Calculated properties

## orthorhombic GeF2 (germanium difluoride) [#19]
r2SCAN+rVV10 results
density: 4.02 g/cm³
energy above competing phases: 21 meV/atom
cohesive energy: 4.15 eV/atom
measured: density 3.64 g/cm³ (orthorhombic, 298 K), cohesive energy 4.19 eV per atom (heats of formation)

## cubic HoCd [#221]
r²SCAN results
phonon-limited resistivity at 300 K: 29.2 μΩ cm

## BeZnAl6As8 [F-43m], (210) surface
r²SCAN results
surface energy: 0.80 J/m2

## antifluorite dipotassium oxide
r²SCAN results
volume: 21.6 Å³/atom
measured: volume 22.22 Å³/atom (diffraction)

## BaNiS2 [P4/nmm]
HSE06 results
calculated least direct gap: 0.82 eV

## hexagonal BaFe2O4 (barium monoferrite) [#182]
PBE results
density: 4.57 g/cm³
energy above competing phases: -72 meV/atom
cohesive energy: 5.30 eV/atom
measured: BaFe2O4 (hexagonal, P63/mmc): density 4.78 g/cm³ (298 K, X-ray)

## RbSc(CO3)2 [R-3]
r²SCAN results
calculated least direct gap: 4.01 eV

## MnSeO4 [Pnma]
r2SCAN+U+rVV10 results
energy of formation: -1.28 eV/atom